{"compound": "MnFeAl2", "space_group": "Fm-3m", "method": "DFT (PBEsol)", "largest atomic spin magnetic moment [μB]": 2.135, "Voigt–Reuss–Hill shear modulus [GPa]": 36.58, "aggregate Young's modulus Y (VRH) [GPa]": 102.4, "Poisson's ratio (Hill)": 0.399}
{"compound": "C16H28CuN2O2", "space_group": "C2/c", "method": "mBEEF", "largest atomic spin magnetic moment [μB]": 0.627}
{"compound": "Ca2CrO4", "space_group": "I4/mmm", "system": "collinear AFM, moments changing sign from one (110) plane to the next", "method": "HSE06 hybrid DFT", "largest atomic spin magnetic moment [μB]": 1.870}
{"compound": "magnetite (Fe3O4)", "space_group": "Fd-3m", "system": "at 10 GPa", "method": "r2SCAN meta-GGA", "remark": "doubtful: the run may have ended in a false, metastable or unconverged electronic or spin state", "largest atomic spin magnetic moment [μB]": 3.944, "lab value": "Fe3O4 (Fd-3m) at ambient pressure: ordered moment = 3.7 μB (powder, for Fe, 298 K, B (octahedral) site, room temperature uncertain)"}
{"compound": "Cs2MoOF5", "space_group": "I4mm", "method": "PBEsol+SOC", "largest atomic spin magnetic moment [μB]": 0.846, "magnitude of the largest atomic orbital magnetic moment [μB]": 0.054}
{"compound": "gamma′-Ni4N", "method": "HSE06 hybrid DFT", "remark": "doubtful: the run may have ended in a false, metastable or unconverged electronic or spin state", "largest atomic spin magnetic moment [μB]": 0.808}
{"compound": "Rb2MnBr4", "space_group": "I4/mmm", "method": "r2SCAN meta-GGA", "largest atomic spin magnetic moment [μB]": 4.550}
{"compound": "Cu2CrSbTe4", "space_group": "R-3m", "system": "superlattice with a 1 + 1 repeat", "method": "DFT-LDA", "largest atomic spin magnetic moment [μB]": 3.211}
{"compound": "GdVO4", "system": "(100) film, about 7 Å thick, with S for the outermost O", "method": "HSE06 hybrid DFT", "largest atomic spin magnetic moment [μB]": 6.931}
{"compound": "VS2", "space_group": "R3m", "system": "-1.2% uniaxial strain parallel to [1-100]", "method": "HSE06+D3(BJ)", "largest atomic spin magnetic moment [μB]": 1.012, "strain energy [meV per atom]": 1.373, "uniaxial stress (tension positive) [GPa]": -2.252}
{"compound": "GeCu2O4", "space_group": "C2/c", "system": "+1.2% uniaxial strain parallel to [100]", "method": "DFT (PBEsol)", "largest atomic spin magnetic moment [μB]": 0.563, "strain energy [meV per atom]": 1.053, "uniaxial stress (tension positive) [GPa]": 2.582, "lab value": "unstrained GeCu2O4 (I41/amd): ordered moment = 0.89 μB (for Cu, 2 K, neutron powder diffraction)"}
{"compound": "LaOsH6", "space_group": "R-3m", "method": "r2SCAN meta-GGA", "remark": "doubtful: the result may have an error that comes from the set-up or the analysis", "largest atomic spin magnetic moment [μB]": 0.440}